Simulation summary

Crystal, Symmetry, Case, Functional, Remark, Result, lab value
intermetallic CaTaIr2Al, "I-4m2, #119", -, r²SCAN, -, "ħω_p 3.60 eV; rms band velocity at the Fermi level 3.64 ×10⁵ m/s; ρ0λ product 14.9 ×10⁻¹⁶ Ω m²; ωp,min 3.46 eV; largest principal plasma frequency 3.85 eV; resistivity–mean free path product along the best axis 13.0 ×10⁻¹⁶ Ω m²", -
Mg2C3, C2/m, "(010) surface, 14.0 Å film", HSE06, -, computed minimum vertical band gap 2.633 eV, -
Y2P (yttrium phosphide), "Pnma, #62", -, r²SCAN, -, CIELAB lightness 68; a* value 7; colour coordinate b* 2; C*ab 7, -
RbFeP2O7, "P21/c, #14", -, r2SCAN+U, -, largest magnetic moment from the spin density integrated over an atomic sphere 4.07 Bohr magnetons; average spin splitting in the highest 1 eV of occupied states 0.016 eV; average spin splitting in the lowest 1 eV of unoccupied states 0.00 eV; energy of the lowest competing magnetic order relative to the lowest altermagnetic order 0.0 meV per magnetic atom, -
Ca3BiRu4O14 (calcium bismuth ruthenium oxide), "R-3m, #166", -, r²SCAN, -, total magnetic moment per atom 0.00 μB/atom, -
intermetallic BaSrPt4Sn2, "P-6m2, #187", -, r²SCAN, -, volume-normalized absorption cross section of a small nanosphere in water (400–700 nm) 31 μm²/μm³; volume-normalized absorption cross section of a small nanosphere in water (700–1350 nm) 3.0 μm²/μm³, -
Na2MgSi5O12 clinopyroxene, -, "vacant Na site (VNa), site multiplicity 2, Wyckoff letter e, coordinates 0 0.05 0.25", r2SCAN with HSE06 band edges, further charges may be stable, (0/-1) charge transition level above the VBM 1.80 eV; (0/-1) charge transition level below the CBM 5.20 eV, -
RaLaNiRuO6, "I-4, #82", -, HSE06, -, magnitude of the largest Ni magnetic moment within atomic spheres 1.72 Bohr magnetons; magnitude of the largest Ru magnetic moment within atomic spheres 1.62 Bohr magnetons; magnitude of the largest O magnetic moment within atomic spheres 0.18 Bohr magnetons, -
CuMnSb2Se5, "Cmc21, #36", -, r2SCAN+rVV10, -, E_f -0.37 eV atom⁻¹, -
Zr5Ga3O (zirconium gallium oxide), "P63/mcm, #193", -, r²SCAN, -, TCR at 300 K 0.36 % per K; resistivity ρ at T = 77 K 24 μΩ-cm; 8 nm wire resistivity at 300 K along the best of three axes 110 μΩ-cm; current-weighted carrier mean free path ℓ (300 K) 2.3 nm; τ_Drude (300 K) 6.1 fs; κel at 300 K from the Wiedemann–Franz relation 5.3 W/mK, -
L12 Ni3In, -, -, r²SCAN, -, atomic volume 12.7 Å3/atom, -
AgAlGeTe4, "I-4, #82", -, HSE06, -, atomic volume 31.7 Å3/atom, -
Fm-3m SnTe(110) on F-43m BN(110), -, -, r2SCAN+rVV10, -, work of separation 0.36 J/m^2; d_min (film–substrate) 3.09 Å; interfacial dipole shift -0.16 eV, -
CuCNS, P63mc, +5.4% shear strain between [0001] and [1-100], PBEsol, without LO-TO splitting, ω_max(Γ) 2165 cm-1, "unstrained CuCNS (3-layer polytype, R3m): highest zone-centre phonon = 2173 cm⁻¹ (powder, Raman)"
MgCN2, "P63/mmc, #194", Zn dopant on a Mg site (ZnMg), DD-RSH-CAM, -, (0/-2) charge transition level above the VBM 6.00 eV; (0/-2) charge transition level below the CBM 0.61 eV, -
TiAl(101)/ScN(001) interface, -, -, r2SCAN+rVV10, this method failed its lab check, work of separation 1.47 J/m^2; interfacial work of adhesion (bounded above by 2γ of the metal) 1.47 J/m^2; Young contact angle θY 106 degrees, -
BaBiF7 (barium bismuth fluoride), "Pa-3, #205", -, r²SCAN, -, electron density-of-states effective mass 0.83 m₀; NC (300 K) 1.9e+19 cm^-3; energy separation between the two lowest conduction bands 0.48 eV; DOS effective mass m*_DOS (holes) 40 m₀; effective density of states at the valence band edge at 300 K 6.3e+21 cm^-3; splitting of the top two valence bands 0.00 eV, -
intermetallic Hf2Ni6Pt, "C2/m, #12", -, r²SCAN, -, volume-normalized absorption cross section of a small nanosphere in water (400–700 nm) 13 μm²/μm³; volume-normalized absorption cross section of a small nanosphere in water (700–1350 nm) 4.3 μm²/μm³, -
CuRhAsO6, "P-31c, #163", at 600 kelvin, r²SCAN, -, 50% thermal conductivity accumulation frequency 90 cm-1; 90% thermal conductivity accumulation frequency 259 cm-1, -
SrPtO3, Cmcm, -, r²SCAN, -, vibrational contribution to the free energy at 50 K 64 meV per atom; vibrational contribution to the free energy at 100 K 63 meV per atom; vibrational contribution to the free energy at 200 K 53 meV per atom; vibrational contribution to the free energy at 298 K 37 meV per atom; vibrational contribution to the free energy at 600 K -51 meV per atom; vibrational contribution to the free energy at 1000 K -223 meV per atom, -
Nb2MoWS6Se2, P1, -1% biaxial strain in the (001) plane, r2SCAN+D3(BJ), -, DOS within ~0.4 eV of EF 0.419 states/eV per atom; E_strain 1.824 meV per atom; mean biaxial stress (tension positive) -1.415 GPa, -
Ba3Si2As4, "C2/c, #15", -, r2SCAN+rVV10 shifted to the HSE06 gap, -, "static index of refraction (electronic only) 3.39; electronic part of the relative permittivity (εel) 11.5; index of refraction at 589 nm 3.89; Δn (long-wavelength limit) 0.335; Δn at 589 nm 0.814; E_onset (direct absorption, α = 1/μm) 0.96 eV", -
delafossite AgInO2, R-3m, "Ru substituting for Ag, 1 in 7", DD-r2SCANH, -, computed largest gap near EF 0.724 eV; computed electronic gap between occupied and empty levels 0.724 eV; net spin magnetic moment per cell 3 Bohr magnetons, undoped AgInO2 (R-3m): band gap = 2.0 eV
CaCuP2O7, "P21/c, #14", at 600 kelvin, r²SCAN, -, phonon frequency below which 50% of the heat is carried for a grain size of 100 nm 69 cm-1; phonon frequency below which 90% of the heat is carried for a grain size of 100 nm 228 cm-1, -
CdZn4Se5 (cadmium zinc selenide), "R3m, #160", at 300 kelvin, r²SCAN, -, κ_lat 7.3 W/mK; isotopically pure κph 7.6 W/mK; lattice thermal conductivity of a polycrystal with 100 nm grains 4.0 W/mK; phonon thermal diffusivity 4.4 mm²/s; volumetric heat capacity at constant volume 1.65 MJ/(m³ K); heat-capacity-weighted mean anharmonic linewidth relative to frequency (%) 1.4, -
RbAlF4, P4/mmm, -, r²SCAN, -, shortest Al–F bond length 1.76 Å; shortest Rb–F bond length 2.93 Å, -
MgInGaTe4 (magnesium indium gallium telluride), "I-4, #82", -, HSE06 + spin-orbit coupling, -, "intrinsic Seebeck coefficient along the a axis at 900 K -211 uV/K; c-axis Seebeck coefficient αc (undoped, T = 900 K) 199 uV/K", -
zinc blende SiGe, -, "complex formed by an interstitial O atom and a vacant Si site (O_i–Va_Si), long-range-ordered alloy", HSE06, v_Si–O_i(-2) can rearrange into a lower defect, "Eb (positive means attraction) for n-type limit, EF = Ec 1.01 eV", -
Cs2HgSe2 (cesium mercury selenide), "C2/m, #12", -1.2% biaxial strain parallel to (001), SevenNet-l3i5 (machine-learned potential), -, atomic volume 45.1 Å3/atom, "unstrained Cs2HgSe2 (Pbam): volume = 39.83 Å³/atom (100 K, diffraction)"
Fm-3m La(110)/Cmc21 BaMgF4(010), -, -, r2SCAN+rVV10, -, d_min (film–substrate) 2.58 Å; interfacial dipole shift 0.82 eV, -
LiCa3OsO6 (lithium calcium osmium oxide), "R-3c, #167", -, "HSE06, corrected for spin-orbit coupling", -, E_f -2.34 eV atom⁻¹, -
BiO2 (bismuth oxide), "C2/c, #15", -, r²SCAN, -, density ρ 9.31 g/cc; formation energy ΔEcp relative to the most competing phases 1 meV per atom; E_coh 3.72 eV atom⁻¹, -